DFT results

crystal	space group	system	theory	remark	result	experimental value
Mg6Rh5In	Immm	-	r²SCAN	-	worst-axis ρ0λ 24.2 ×10⁻¹⁶ Ω m²	-
La-Ir-Ga compound La₄IrGa₁₂	Im3̄m	-	r²SCAN	-	electron occupation of the 4s subshell per gallium atom 1.1; occupied Ga 4s band centre relative to EF -5.89 eV; electron occupation of the 4p subshell per gallium atom 1.9; occupied Ga 4p band centre relative to EF -2.95 eV	-
Cu3AsSe4	I-42m	-	r²SCAN	-	ZPE-induced relative change in equilibrium volume 0.49 % of volume; mean atomic volume Vat (T = 300 K) 21.64 Å³/atom; density at 300 K 5.58 g/cc; static-lattice bulk modulus 68 GPa; B(0 K) 66 GPa; B(300 K) 65 GPa	density 5.61 g/cm³
Mn-Fe-Pt compound MnFe₂Pt₅	Cmmm	-	r²SCAN	-	ħω_p 2.49 eV; root-mean-square Fermi velocity 2.57 ×10⁵ m/s; electrical resistivity times electron MFP 22.7 ×10⁻¹⁶ Ω m²; lowest plasma frequency ωp 2.08 eV; ωp,max 3.04 eV; ρλ along the most favorable axis 16.0 ×10⁻¹⁶ Ω m²	-
CuCdAlTe₃ (copper cadmium aluminum telluride)	Cm	Cu-site vacancy, in the growth environment that most promotes this defect	r2SCAN+rVV10 with HSE06 band edges	-	formation energy with the Fermi level at midgap -0.18 eV	-
Nb-Rh compound NbRh₃	Pm3̄m	(111) in-plane biaxial strain of -1%	r2SCAN+SOC	-	volume 14 Å³/atom	unstrained NbRh3 (Pm-3m): volume 14.43 Å³/atom (diffraction)
Sr₂TiPt₄Ge₃ (strontium titanium platinum germanide)	P4̄m2	-	r²SCAN	-	Fermi-level DOS projected onto Sr 4d orbitals (per eV per Sr atom) 0.35; Fermi-level DOS projected onto Ti 3d orbitals (per eV per Ti atom) 0.98; Fermi-level DOS projected onto Pt 5d orbitals (per eV per Pt atom) 0.26; Fermi-level DOS projected onto Ge 4s orbitals (per eV per Ge atom) 0.036; Fermi-level DOS projected onto Ge 4p orbitals (per eV per Ge atom) 0.40	-
ordered AlTe₀.₅S₀.₅	R3m	same cell size and shape as Ga₂TeS	LDA	-	lowest zone-center optical phonon frequency (negative if imaginary) 106.9 cm-1	-
amorphous Zr51Al30Y19 oxide	-	-	r2SCAN+rVV10	a learned potential made the glass	average Al Born effective charge Z* 2.92 e; average O Born effective charge Z* -2.35 e; average Y Born effective charge Z* 3.86 e; average Zr Born effective charge Z* 4.90 e	-
PtSe₂ (platinum selenide)	P3̄m1	geometry: r2SCAN	PBE0	it relaxed far from the starting structure	computed bandgap 1.4 eV	PtSe2 (1T, P-3m1): band gap 0.62 eV (film, bilayer, scanning tunneling spectroscopy)
Ti-Ru-Al compound Ti₆Ru₇Al₁₆	Fm3̄m	-	r²SCAN	-	Fermi-level DOS projected onto Ti 3d orbitals (per eV per Ti atom) 1.23; Fermi-level DOS projected onto Ru 4d orbitals (per eV per Ru atom) 0.63; Fermi-level DOS projected onto Al 3p orbitals (per eV per Al atom) 0.23	-
Mn-Co-Al compound MnCo₅Al₄	P4/mmm	-	r2SCAN+rVV10	-	density of states N(E) averaged over approximately EF ± 0.4 eV 0.400 states/eV per atom; degree of spin polarisation around EF 28.79 %; max. atomic spin moment ms 3.189 Bohr magnetons	-
SrNiSi₃ (strontium nickel silicide)	I4mm	(001) face, terminated by a half layer of Sr over Si and, on the other side, terminated by a half layer of Sr over Ni	r²SCAN	-	average surface energy 1.24 J/m²; average tensile surface stress (τ11 + τ22)/2 0.5 N/m	-
Sc-Ti-Ir compound ScTiIr	P6̄2m	-	r²SCAN	-	Fermi-level DOS projected onto Sc 3d orbitals (per eV per Sc atom) 1.08; Fermi-level DOS projected onto Ti 3d orbitals (per eV per Ti atom) 1.58; Fermi-level DOS projected onto Ir 5d orbitals (per eV per Ir atom) 0.27	-
BiIn₂GaS₆ (bismuth indium gallium sulfide)	P2₁/m	300 K	r2SCAN+rVV10	-	lattice contribution to the thermal conductivity parallel to a 1.3 W/m·K; κL,b 3.6 W/m·K; phonon thermal conductivity parallel to c 1.4 W/m·K	-
Y2Ti2O5Se2	I4/mmm	at 600 K	r²SCAN	-	frequency below which phonons contribute 50% of κL 86 cm-1; frequency below which phonons contribute 90% of κL 341 cm-1	-